DFT results

compound, symmetry, system, functional, remark, result, lab value
WMo2Al8, C2/m, -, r2SCAN, -, permittivity at 633 nm (ε1) 26; permittivity at 633 nm (ε2) 16, -
HfCuAg, "P4/nmm, no. 129", -, r2SCAN, -, reflectance (450 nm) 48 %; reflectance (550 nm) 53 %; reflectance (633 nm) 52 %; reflectance (650 nm) 52 %, -
RbLu(SO4)2, "P2/c, no. 13", valence-band holes, HSE06+SOC, "The holes are so heavy that they may hop rather than move in bands, which the calculation assumes", highest power factor over relaxation time (300 K) 6.2 ×10¹⁰ W/(m K² s); highest power factor over relaxation time (900 K) 6.8 ×10¹⁰ W/(m K² s), -
benitoite-type BaTiGe3O9, -, -, r2SCAN, -, highest polar longitudinal frequency 910 cm-1, -
Ca3Ga4, Immm, "(103) surface, ending in Ca over Ga", r2SCAN, -, outer atoms move out from slab middle (Ca) -0.20 Å, -
ordered Zn0.4Cd0.6S0.2Se0.8, "Imm2, no. 44", biaxially strained by -0.75% in the (001) plane, PET-OMAD-S+D3(BJ) (machine-learned potential), -, lowest optical phonon at the zone centre (negative if imaginary) 32.97 cm⁻¹, -
In2MoSbO8, Cmmm, -, r2SCAN+U, -, energy above hull 6 meV/atom; density 6.54 g/cm³; formation energy with spin-orbit coupling -1.885 eV/atom, -
Sr8As2N3, "C2/m, no. 12", -, r2SCAN+rVV10, -, resistivity times mean free path along worst axis 451 ×10⁻¹⁶ Ω m²; spin polarisation of current -38 %, -
Na2Mg3H8, "C2/m, no. 12", -, r2SCAN, -, distance to the next valence band 0.16 eV, -
GeSiON2, "Cm, no. 8", -, r2SCAN shifted to the HSE06 gap, -, refractive index at long wavelengths 1.82; electronic permittivity 3.33; refractive index at 589 nm 1.85; birefringence at long wavelengths 0.085; birefringence at 589 nm 0.089; Abbe number 51, -
cubic ZrRu(110)/L10 MnPt(110), -, -, r2SCAN+rVV10, -, work of separation 4.17 J/m²; shortest distance across 2.69 Å; contact potential -0.25 eV, -
Cs2CrF6, "I4/mmm, no. 139", -, r2SCAN, -, volume 20.0 Å³ per atom, Cs2CrF6 (Fm-3m): volume = 20.40 Å³/atom (diffraction)
Ga16Sn7SiO40, Pmm2, -, r2SCANh, -, formation energy -1.98 eV per atom, -
Ba2ZnAs2, Ibam, electrons, r2SCAN+SOC, "The undoped crystal's own electrons and holes change the coefficient by 10 μV/K or more up to 10¹⁹ per cm³ at 900 K, and the second set's often at heavier doping and lower temperature too. Those values hang on the gap, and on giving electrons and holes the same relaxation time. r2SCAN usually makes a gap too narrow. HSE06 gives these bands a gap of 1.11 eV", highest power factor over relaxation time (300 K) 9.8 ×10¹⁰ W/(m K² s); highest power factor over relaxation time (600 K) 33 ×10¹⁰ W/(m K² s); highest power factor over relaxation time (900 K) 58 ×10¹⁰ W/(m K² s), -
Ba2AgSb, "Fm-3m, no. 225", -, r2SCAN, -, r2SCAN gap without the coupling 0.45 eV, -
HfSnS3, "P21/m, no. 11", -, r2SCAN+rVV10, -, electron mass within layers 0.67 m_e; electron density of states mass 1.7 m_e; effective density of conduction states at 300 K 5.4e+19 per cm³; distance to the next conduction band 0.29 eV; hole mass 0.42 m_e; hole mass within layers 0.33 m_e, -
jarosite (KFe3(SO4)2(OH)6), -, -, r2SCAN+U, -, vibrational free energy (50 K) 135 meV/atom; vibrational free energy (100 K) 134 meV/atom; vibrational free energy (200 K) 127 meV/atom; vibrational free energy (298 K) 114 meV/atom; vibrational free energy (600 K) 47 meV/atom; vibrational free energy (1000 K) -90 meV/atom, -
ordered Sr0.25Ca0.75Ag, "P4/mmm, no. 123", -, r2SCAN, -, mean Bader charge (Sr) 1.28 e; mean Bader charge (Ca) 1.34 e; mean Bader charge (Ag) -1.32 e, -
Mn3In2Sb3O14, C2/m, -, r2SCAN+U, -, elastic constant (C44) 99.3 GPa; elastic constant (C55) 91.7 GPa; elastic constant (C66) 76.8 GPa; elastic constant (C15) 23.4 GPa; elastic constant (C25) -11.6 GPa; elastic constant (C35) 14.6 GPa, -
Ti2WPt, Fm-3m, -, PET-OMat-S (machine-learned potential), -, volume 15.7 Å³ per atom, -
CaAg2SiSe4, "I222, no. 23", -, r2SCAN and r2SCAN+rVV10, -, static dielectric constant 15.2, -
Sn2Te3, R-3m, -, vdW-DF3-opt2, -, formation energy -0.21 eV per atom, -
CuSeO4, C2221, -, r2SCAN+U, -, other spins edge below the valence band top 0.02 eV; other spins edge above the conduction band bottom 1.54 eV, -
BiCdO3, "R3, no. 146", absolute temperature 300 K, r2SCAN, -, frequency below which heat is carried (50%) 37 cm-1; frequency below which heat is carried (90%) 113 cm-1, -